Computed values

When orthorhombic Al4NP2Sb (space group Amm2) (sheared by +1.5% between the [010] and [001] axes) is calculated with HSE06 hybrid DFT, the calculated band-gap energy is 0.00 eV.
When Sc3AgC (space group Pm-3m) is calculated with r2SCAN meta-GGA, the calculated band-gap energy is 0.00 eV.
We ran r2SCAN meta-GGA on orthorhombic Zr3RhPt2ZnIn2 (space group Amm2) and found that its calculated band-gap energy is 0.00 eV.
We ran DFT-LDA on Mo3VS8 (space group P-6m2) (at 1.5 GPa) and found that its calculated band-gap energy is 0.00 eV.
When cubic NaSrAlH6 (space group F-43m) is calculated with EV93, the calculated band-gap energy is 3.47 eV.
We ran HSE06+D3 on hexagonal Ga2ScB3N6 (space group P-62m) (constrained to the Ga2AlB3N6 lattice) and found that its calculated band-gap energy is 2.01 eV.
When ZrSc2Pt3Zn3 (space group Amm2) is calculated with vdW-DF3-opt1, the calculated band-gap energy is 0.00 eV.
When tetragonal B2PAs (space group P-4m2) (under biaxial strain of +1.5% in the (100) plane) is calculated with TASK, the calculated band-gap energy is 1.32 eV.
We ran r2SCAN+rVV10 on Cs4Pd (space group Im-3m) and found that its calculated band-gap energy is 0.00 eV.
We ran HSE06 hybrid DFT on tetragonal HfPdFeGa (space group I-4m2) (sheared by +1.2% between the [001] and [110] axes) and found that its calculated band-gap energy is 0.00 eV.
When hexagonal LaPdAuSn (space group P63mc) is calculated with HSE06 hybrid DFT, the calculated band-gap energy is 0.00 eV.
When the (100) surface of Rb2PdH4 (space group I4/mmm) (12.0 Å film) is calculated with HSE06 hybrid DFT, the calculated band-gap energy is 3.72 eV.
When a (110) slab of orthorhombic TlPS3 (space group Immm) (d_slab = 20.5 Å) is calculated with HSE06 hybrid DFT, the calculated band-gap energy is 2.91 eV.
When SrSn2Se3 (space group Immm) (+2.4% uniaxial strain along [010]) is calculated with mBJ, the calculated band-gap energy is 0.96 eV.
We ran r2SCAN+rVV10 on CsRbCdBr4 (space group P21/m) and found that its calculated band-gap energy is 3.73 eV.
When orthorhombic GeN (space group Pnnm) is calculated with HSE03, the calculated band-gap energy is 1.65 eV.
We ran TPSSh on tetragonal Cu2SrSnSe4 (space group I-42m) (at a pressure of 6 GPa) (remark: doubtful) and found that its calculated band-gap energy is 0.17 eV.
When InBO3 (R-3c) is measured, the band gap is 5.3 eV (calcite type, powder). When calcite-type indium borate is calculated with DD-RSH-CAM with spin-orbit coupling, the calculated band-gap energy is 6.39 eV.
We ran r2SCAN meta-GGA on Zr4CoGe (space group P4/mcc) and found that its calculated band-gap energy is 0.00 eV.
We ran r2SCAN meta-GGA on cubic ScZrCu2 (space group Fm-3m) and found that its calculated band-gap energy is 0.00 eV.
We ran HSE06 hybrid DFT on monoclinic barium gadolinium tantalate (space group C2/m) and found that its calculated band-gap energy is 5.01 eV.
When orthorhombic zinc orthostannate (space group Imma) is calculated with vdW-DF2, the calculated band-gap energy is 0.45 eV.
We ran HSE06 hybrid DFT on rhombohedral In3Al2N3P2 (space group R3m) (constrained to the Ga3Al2N3P2 lattice) and found that its calculated band-gap energy is 0.00 eV.
When tetragonal Ba2CuUO6 (space group I4/m) is calculated with HSE06 hybrid DFT, the calculated band-gap energy is 3.16 eV.
We ran HSE06 hybrid DFT on a (001) slab of tetragonal Sc2InN3 (space group P4/nmm) (d_slab = 13.6 Å) and found that its calculated band-gap energy is 1.05 eV.
We ran DFT (PBEsol) on rhombohedral VMoMnFeAl (space group R3m) and found that its calculated band-gap energy is 0.00 eV.
We ran GW (G₀W₀@r2SCAN) on monoclinic MgVPO2F8 (space group Cm) and found that its calculated band-gap energy is 6.81 eV.
When monoclinic C4H5N3S (space group P21/c) is calculated with r2SCAN+rVV10, the calculated band-gap energy is 2.53 eV.
Measurements on CsSn2Br5 (I4/mcm) find a band gap of 3.3 eV (powder, diffuse reflectance). When tetragonal CsSn2Br5 (space group I4/mcm) is calculated with HSE06 hybrid DFT, the calculated band-gap energy is 3.09 eV.
When the (10-10) surface of CoPt2 (space group P-62m) (12.6 Å film) is calculated with HISS, the calculated band-gap energy is 0.00 eV.
When Sr3N2 (space group C2/m) is calculated with optB88-vdW, the calculated band-gap energy is 0.84 eV.
When trigonal Y3As2Se (space group P-3m1) is calculated with r2SCAN meta-GGA, the calculated band-gap energy is 0.00 eV.